Computed values

Task: estimate the an estimate of Ce³⁺'s light (PBEsol ΔSCF and a learned potential's force constants, scaled to measurement) result for Rb2GdScO4 (space group P2/c).
Answer: estimated Ce³⁺ 5d→4f emission energy 1.91 eV

Task: estimate the r2SCAN+D3(BJ) result for C32H16O6 (space group P21/c) (at 2 GPa).
Answer: atomic volume 9.0 A^3/atom
In experiments on C32H16O6 (P21/c) at ambient pressure, the volume is 10.56 Å³/atom (diffraction).

Task: estimate the r2SCAN+U shifted to the HSE06 gap result for CuFeF6 (space group Fm-3m).
Answer: direct absorption onset at α = 10 μm⁻¹ 3.17 eV, linear absorption coefficient (direct transitions, 589 nm) 0.00 per μm and ideal solar conversion efficiency of a 0.5 micron thick PV cell without phonon-assisted absorption 2.4 %

Task: estimate the r2SCAN with HSE06 band edges result for Li(i) in 10H-silicon carbide (space group P3m1) (in the growth that favours it most).
Answer: formation energy (EF = Eg/2) 1.32 eV

Q: What does r2SCAN+rVV10 give for hexagonal Co(0001)/Cr(100)?
A: The work per unit area to separate the interface into two free surfaces is 3.20 J/m2, the closest atomic contact across the interface is 2.42 angstrom and the junction contact potential is 1.27 eV.

Task: estimate the DFT (r2SCAN) result for TiMnSi2 (space group Pbam).
Answer: G 122 GPa and Young's modulus 290 GPa

Q: What does DFT (PBEsol) give for CrMn8 (space group I4/mmm)?
A: The atomic volume is 10.5 A^3/atom.

Q: What does rev-vdW-DF2 give for AuTeH (space group P-1) (remark: without LO-TO splitting)?
A: The highest-frequency Γ mode without LO–TO splitting is 4186 1/cm.